Formula; Symmetry; Case; Theory; Remark; Result; expt.
scheelite-type lutetium vanadate; -; -; mTASK; -; calculated band gap 3.65 eV; LuVO4 (I41/amd): band gap 3.76 eV (optical absorption)
Y2Pt3Zn intermetallic; P63/mmc, #194; -; r²SCAN; -; mean interband ε2 from 800 to 2500 nm 29; -
BrRhSe; P3m1, #156; -; r²SCAN+rVV10; doubtful; hole mass (harmonic mean over directions) 1.232 m_e; -
IrRh3 intermetallic; Pm-3m, #221; -; PET-OMat-S (machine-learned potential); -; "shear modulus (Hill average) 159.3 GPa; Young's modulus (Hill average) 398.7 GPa; elastic constant C11 430.5 GPa; elastic constant C12 186.2 GPa; elastic constant C44 190.2 GPa; Poisson's ratio (Hill average) 0.252"; -
ErCu4Al8 intermetallic; I4/mmm, #139; -; r²SCAN; -; formation energy -0.34 eV per atom; -
CuCoTeO6; Pc; -; r²SCAN+U; -; "energy above hull 11 meV/atom; density 6.40 g/cm³; formation energy with spin-orbit coupling -1.016 eV/atom"; -
CuScGaTe4 (copper scandium gallium telluride); P222, #16; -; r²SCAN; -; volume 32.4 Å³ per atom; -
Chevrel phase LiMo6Se8; R-3, #148; -; r²SCAN; -; "reflectance (450 nm) 38 %; reflectance (550 nm) 41 %; reflectance (633 nm) 40 %; reflectance (650 nm) 39 %"; -
Ba2CuIr3O12 (barium copper iridium oxide); P-1, #2; -; r²SCAN+U; -; "electrons per atom (filled shells, O 2p) 4.9; band centre from the Fermi level (filled shells, O 2p) -3.66 eV"; -
Cu6InO8 (copper indium oxide); Fm-3m, #225; -; r²SCAN; -; mean spins with what they induce (Cu) 0.60 μB; -
NdNi2Sn2 intermetallic; P4/nmm, #129; -; r²SCAN; -; "states at the Fermi level per eV per atom of its element (Nd 5d) 0.77; states at the Fermi level per eV per atom of its element (Ni 3d) 0.58; states at the Fermi level per eV per atom of its element (Sn 5s) 0.033; states at the Fermi level per eV per atom of its element (Sn 5p) 0.34"; -
CsRb3Cd2Pb2; Pm; -; r²SCAN shifted to the HSE06 gap + SOC; -; "calculated onset above band gap 0.36 eV; onset of direct absorption at 10 per μm 1.26 eV; direct absorption at 589 nm 61 per μm; efficiency of an ideal solar cell 0.5 μm thick by direct absorption 6.5 %"; -
Cu5AgO2 (copper silver oxide); Cm, #8; -; r²SCAN; -; "density 8.086 g/cm³; mean distance to the nearest neighbour 2.011 Å; lattice constant a 4.826 Å; lattice constant b 8.334 Å; lattice constant c 4.765 Å; β of the conventional cell 101.3 °"; -
W2RuB2 (tungsten ruthenium boride); P4/mnc, #128; -; r²SCAN; -; "mean Bader basin volume (W) 12.4 Å³; mean Bader basin volume (Ru) 13.8 Å³; mean Bader basin volume (B) 8.3 Å³"; -
B5N4Sb; I-4, #82; -; LDA; doubtful; electron effective mass 0.34 electron masses; -
Tl4Y3NpTe8 (thallium yttrium neptunium telluride); R-3m, #166; -; r²SCAN+rVV10; -; "energy above hull 2 meV/atom; cohesive energy 4.15 eV/atom; density 7.04 g/cm³; formation energy with spin-orbit coupling -1.114 eV/atom"; -
CsBiBe2Br8 (cesium bismuth beryllium bromide); R-3, #148; -; HSE; -; "calculated least direct gap 3.80 eV; calculated band gap with spin-orbit coupling 2.52 eV; calculated least direct gap with spin-orbit coupling 2.52 eV"; -
B2Ga3P5; R3m, #160; using the Ga3B2As5 cell parameters; HSE; -; calculated smallest direct gap 1.361 eV; -
CeY2Pb7 intermetallic; Cmmm, #65; -; r²SCAN; -; "mean Bader basin volume (Ce) 22.9 Å³; mean Bader basin volume (Y) 18.9 Å³; mean Bader basin volume (Pb) 32.5 Å³"; -
Cl5O2Pu2; Cmmm, #65; -; r²SCAN+U; -; "plasma frequency 1.98 eV; rms Fermi velocity 9.13 ×10⁵ m/s; resistivity times mean free path 114 ×10⁻¹⁶ Ω m²; lowest plasma frequency 0.06 eV; highest plasma frequency 3.43 eV; resistivity times mean free path along best axis 38.1 ×10⁻¹⁶ Ω m²"; -
LuIrGe; Pnma; -; r²SCAN; -; states at the Fermi level 0.28 per eV per atom; -
ordered W0.5Mo0.5Pt; I4/mmm, #139; -; r²SCAN; -; "resistivity times mean free path, ρλ (in the basal plane) 9.517 10⁻¹⁶ Ω m²; resistivity times mean free path, ρλ (along c) 9.577 10⁻¹⁶ Ω m²"; -
Al5C3N; P63mc; -; r²SCAN shifted to the HSE06 gap; -; "calculated onset above band gap 1.54 eV; onset of direct absorption at 10 per μm 4.14 eV; direct absorption at 589 nm 0.00 per μm; efficiency of an ideal solar cell 0.5 μm thick by direct absorption 3.5 %"; -
LiP5 (lithium phosphide); Pna21, #33; -; r²SCAN; -; "mean Bader charge (Li) 0.89 e; mean Bader charge (P) -0.18 e"; -